Computed values

## ordered Ga₀.₇₅Al₀.₂₅P (I4̄2m, tetragonal), absolute temperature 600 K
r2SCAN meta-GGA results
lattice thermal conductivity: 24 W/(m K)
isotopically pure lattice thermal conductivity: 24 W/(m K)
lattice thermal conductivity in 100 nm grains: 7.7 W/(m K)
lattice thermal diffusivity: 12 mm²/s
isochoric heat capacity: 1.96 MJ/(m³ K)
heat capacity weighted anharmonic linewidth percent of frequency: 1.4

## Mg₃RuO₆ (R3̄, rhombohedral), absolute temperature 300 K
r2SCAN meta-GGA results
remark: metallic, and in good metals electrons carry most of the heat; the lattice part leaves out scattering by electrons, so may be too high
lattice thermal conductivity: 3.3 W/(m K)
isotopically pure lattice thermal conductivity: 3.3 W/(m K)
lattice thermal conductivity in 100 nm grains: 2.7 W/(m K)
lattice thermal diffusivity: 1.1 mm²/s
isochoric heat capacity: 2.95 MJ/(m³ K)
heat capacity weighted anharmonic linewidth percent of frequency: 3.9

## AgCuGa₂Se₄ (I4̄, tetragonal), absolute temperature 300 K
r2SCAN meta-GGA results
lattice thermal conductivity: 2.1 W/(m K)
isotopically pure lattice thermal conductivity: 2.1 W/(m K)
lattice thermal conductivity in 100 nm grains: 1.2 W/(m K)
lattice thermal diffusivity: 1.3 mm²/s
isochoric heat capacity: 1.69 MJ/(m³ K)
heat capacity weighted anharmonic linewidth percent of frequency: 3.5

## Ta2Pd3S8 (Pbam), at 300 K
r2SCAN meta-GGA results
lattice thermal conductivity: 15 W/(m K)
isotopically pure lattice thermal conductivity: 16 W/(m K)
lattice thermal conductivity in 100 nm grains: 7.6 W/(m K)
lattice thermal diffusivity: 8.6 mm²/s
isochoric heat capacity: 1.76 MJ/(m³ K)
heat capacity weighted anharmonic linewidth percent of frequency: 0.63

## PbSb₂O₆ (P3̄1m, trigonal), absolute temperature 300 K
r2SCAN meta-GGA results
lattice thermal conductivity (a): 7.1 W/(m K)
lattice thermal conductivity (b): 7.1 W/(m K)
lattice thermal conductivity (c): 2.4 W/(m K)

## Sr₂WN₃ (P1̄, triclinic), absolute temperature 600 K
r2SCAN meta-GGA results
lattice thermal conductivity: 1.8 W/(m K)
isotopically pure lattice thermal conductivity: 1.8 W/(m K)
lattice thermal conductivity in 100 nm grains: 1.5 W/(m K)
lattice thermal diffusivity: 0.81 mm²/s
isochoric heat capacity: 2.24 MJ/(m³ K)
heat capacity weighted anharmonic linewidth percent of frequency: 5.1

## painite (CaAl₉ZrO₁₅(BO₃)), absolute temperature 600 K
r2SCAN meta-GGA results
lattice thermal conductivity (a): 3.3 W/(m K)
lattice thermal conductivity (b): 3.3 W/(m K)
lattice thermal conductivity (c): 5.0 W/(m K)

## CaN (C2/m, monoclinic), absolute temperature 300 K
r2SCAN meta-GGA results
lattice thermal conductivity: 6.8 W/(m K)
isotopically pure lattice thermal conductivity: 6.8 W/(m K)
lattice thermal conductivity in 100 nm grains: 5.1 W/(m K)
lattice thermal diffusivity: 3.5 mm²/s
isochoric heat capacity: 1.95 MJ/(m³ K)

## HgIn₄As₄Se (R3m, rhombohedral), absolute temperature 300 K
r2SCAN+rVV10 results
lattice thermal conductivity (a): 3.6 W/(m K)
lattice thermal conductivity (b): 3.6 W/(m K)
lattice thermal conductivity (c): 1.3 W/(m K)

## BaMnAsO₆ (P312, trigonal), absolute temperature 300 K
r2SCAN+U results
remark: metallic, and in good metals electrons carry most of the heat; the lattice part leaves out scattering by electrons, so may be too high
lattice thermal conductivity (a): 5.0 W/(m K)
lattice thermal conductivity (b): 5.0 W/(m K)
lattice thermal conductivity (c): 3.2 W/(m K)

## Sr₄P₂Se (Fd3̄m, cubic), absolute temperature 600 K
r2SCAN+rVV10 results
lattice thermal conductivity: 1.7 W/(m K)
isotopically pure lattice thermal conductivity: 1.7 W/(m K)
lattice thermal conductivity in 100 nm grains: 1.3 W/(m K)
lattice thermal diffusivity: 1.5 mm²/s
isochoric heat capacity: 1.11 MJ/(m³ K)
heat capacity weighted anharmonic linewidth percent of frequency: 3.0

## Sm₂SCl₄ (C2/c, monoclinic), absolute temperature 300 K
r2SCAN meta-GGA results
lattice thermal conductivity: 1.2 W/(m K)
isotopically pure lattice thermal conductivity: 1.2 W/(m K)
lattice thermal conductivity in 100 nm grains: 0.93 W/(m K)
lattice thermal diffusivity: 0.73 mm²/s
isochoric heat capacity: 1.60 MJ/(m³ K)
heat capacity weighted anharmonic linewidth percent of frequency: 3.7

## Cu₂ZnO₄ (R3m, rhombohedral), absolute temperature 300 K
r2SCAN meta-GGA results
lattice thermal conductivity: 17 W/(m K)
isotopically pure lattice thermal conductivity: 17 W/(m K)
lattice thermal conductivity in 100 nm grains: 8.4 W/(m K)
lattice thermal diffusivity: 5.3 mm²/s
isochoric heat capacity: 3.25 MJ/(m³ K)
heat capacity weighted anharmonic linewidth percent of frequency: 1.4

## Ca₄AsNTe (Cmcm, orthorhombic), absolute temperature 300 K
r2SCAN+rVV10 results
lattice thermal conductivity: 1.8 W/(m K)
isotopically pure lattice thermal conductivity: 1.8 W/(m K)
lattice thermal conductivity in 100 nm grains: 1.4 W/(m K)
lattice thermal diffusivity: 1.1 mm²/s
isochoric heat capacity: 1.56 MJ/(m³ K)
heat capacity weighted anharmonic linewidth percent of frequency: 4.4

## GeSb₂Te₄ (R3m, rhombohedral), absolute temperature 300 K
r2SCAN+rVV10 results
lattice thermal conductivity (a): 1.8 W/(m K)
lattice thermal conductivity (b): 1.8 W/(m K)
lattice thermal conductivity (c): 0.41 W/(m K)
observed: GeSb2Te4 (alloy, R-3m): thermal conductivity = 1.4 W/(m K) (in the basal plane, 300 K, less the electrons' part, total conductivity less Wiedemann-Franz electronic part), thermal conductivity = 0.4 W/(m K) (along c, 300 K, less the electrons' part, total conductivity less Wiedemann-Franz electronic part)

## CoPtF6 (R-3), at 300 K
r2SCAN+U results
lattice thermal conductivity (a): 8.2 W/(m K)
lattice thermal conductivity (b): 8.2 W/(m K)
lattice thermal conductivity (c): 11 W/(m K)

## tetragonal Ni₃P, absolute temperature 600 K
r2SCAN meta-GGA results
remark: metallic, and in good metals electrons carry most of the heat; the lattice part leaves out scattering by electrons, so may be too high
lattice thermal conductivity (a): 1.7 W/(m K)
lattice thermal conductivity (b): 1.7 W/(m K)
lattice thermal conductivity (c): 1.6 W/(m K)

## Sr₃P₃N₇ (P2/c, monoclinic), absolute temperature 600 K
r2SCAN meta-GGA results
lattice thermal conductivity (a): 2.9 W/(m K)
lattice thermal conductivity (b): 1.5 W/(m K)
lattice thermal conductivity (c): 3.9 W/(m K)

## Y₂MnSnO₆ (R3, rhombohedral), absolute temperature 300 K
r2SCAN+U results
lattice thermal conductivity: 7.4 W/(m K)
isotopically pure lattice thermal conductivity: 7.4 W/(m K)
lattice thermal conductivity in 100 nm grains: 4.5 W/(m K)
lattice thermal diffusivity: 2.9 mm²/s
isochoric heat capacity: 2.53 MJ/(m³ K)
heat capacity weighted anharmonic linewidth percent of frequency: 1.9

## AgIn₃Sb₂Te₂ (P4̄m2, tetragonal), absolute temperature 300 K
r2SCAN+rVV10 results
lattice thermal conductivity: 2.6 W/(m K)
isotopically pure lattice thermal conductivity: 2.6 W/(m K)
lattice thermal conductivity in 100 nm grains: 1.6 W/(m K)
lattice thermal diffusivity: 2.2 mm²/s
isochoric heat capacity: 1.18 MJ/(m³ K)
heat capacity weighted anharmonic linewidth percent of frequency: 2.7

## PrY₃S₆ (P2₁/m, monoclinic), absolute temperature 600 K
r2SCAN meta-GGA results
lattice thermal conductivity (a): 1.4 W/(m K)
lattice thermal conductivity (b): 2.4 W/(m K)
lattice thermal conductivity (c): 1.7 W/(m K)

## Mn₂CrGeS₆ (R3, rhombohedral), absolute temperature 300 K
r2SCAN meta-GGA results
remark: metallic, and in good metals electrons carry most of the heat; the lattice part leaves out scattering by electrons, so may be too high
lattice thermal conductivity (a): 3.3 W/(m K)
lattice thermal conductivity (b): 3.3 W/(m K)
lattice thermal conductivity (c): 3.3 W/(m K)

## perovskite LaErO₃, absolute temperature 300 K
r2SCAN meta-GGA results
lattice thermal conductivity (a): 2.3 W/(m K)
lattice thermal conductivity (b): 2.3 W/(m K)
lattice thermal conductivity (c): 2.2 W/(m K)

## Cu2Al6O5(BO3)4 (Cm), at 600 K
r2SCAN meta-GGA results
lattice thermal conductivity (a): 1.6 W/(m K)
lattice thermal conductivity (b): 2.3 W/(m K)
lattice thermal conductivity (c): 1.6 W/(m K)

## PbSe2O5 (P21/c), at 300 K
r2SCAN meta-GGA results
lattice thermal conductivity: 0.70 W/(m K)
isotopically pure lattice thermal conductivity: 0.71 W/(m K)
lattice thermal conductivity in 100 nm grains: 0.64 W/(m K)
lattice thermal diffusivity: 0.34 mm²/s
isochoric heat capacity: 2.05 MJ/(m³ K)
heat capacity weighted anharmonic linewidth percent of frequency: 6.4

## HgCd₂S₃ (Cc, monoclinic), absolute temperature 300 K
r2SCAN+rVV10 results
lattice thermal conductivity: 0.94 W/(m K)
isotopically pure lattice thermal conductivity: 0.95 W/(m K)
lattice thermal conductivity in 100 nm grains: 0.78 W/(m K)
lattice thermal diffusivity: 0.61 mm²/s
isochoric heat capacity: 1.53 MJ/(m³ K)
heat capacity weighted anharmonic linewidth percent of frequency: 3.6

## EuIBr (Pnma, orthorhombic), absolute temperature 600 K
r2SCAN+rVV10 results
lattice thermal conductivity (a): 0.48 W/(m K)
lattice thermal conductivity (b): 0.46 W/(m K)
lattice thermal conductivity (c): 0.45 W/(m K)

## BaMnAsF (P4/nmm, tetragonal), absolute temperature 300 K
r2SCAN meta-GGA results
lattice thermal conductivity: 6.2 W/(m K)
isotopically pure lattice thermal conductivity: 6.2 W/(m K)
lattice thermal conductivity in 100 nm grains: 4.0 W/(m K)
lattice thermal diffusivity: 3.4 mm²/s
isochoric heat capacity: 1.79 MJ/(m³ K)
heat capacity weighted anharmonic linewidth percent of frequency: 1.2

## BiScTeO₆ (P3̄1c, trigonal), absolute temperature 600 K
r2SCAN meta-GGA results
lattice thermal conductivity (a): 2.1 W/(m K)
lattice thermal conductivity (b): 2.1 W/(m K)
lattice thermal conductivity (c): 1.9 W/(m K)

## ZnCoPdO₄ (Imma, orthorhombic), absolute temperature 600 K
r2SCAN+U results
lattice thermal conductivity: 9.6 W/(m K)
isotopically pure lattice thermal conductivity: 9.7 W/(m K)
lattice thermal conductivity in 100 nm grains: 6.0 W/(m K)
lattice thermal diffusivity: 2.7 mm²/s
isochoric heat capacity: 3.52 MJ/(m³ K)
heat capacity weighted anharmonic linewidth percent of frequency: 2.5

## β-Li₃VO₄, absolute temperature 600 K
r2SCAN meta-GGA results
lattice thermal conductivity: 7.3 W/(m K)
isotopically pure lattice thermal conductivity: 7.3 W/(m K)
lattice thermal conductivity in 100 nm grains: 5.9 W/(m K)
lattice thermal diffusivity: 2.0 mm²/s
isochoric heat capacity: 3.57 MJ/(m³ K)
heat capacity weighted anharmonic linewidth percent of frequency: 3.9

## Ca₅Al₆O₁₄ (Cmc2₁, orthorhombic), absolute temperature 600 K
r2SCAN meta-GGA results
lattice thermal conductivity: 2.1 W/(m K)
isotopically pure lattice thermal conductivity: 2.1 W/(m K)
lattice thermal conductivity in 100 nm grains: 1.9 W/(m K)
lattice thermal diffusivity: 0.71 mm²/s
isochoric heat capacity: 2.94 MJ/(m³ K)
heat capacity weighted anharmonic linewidth percent of frequency: 4.9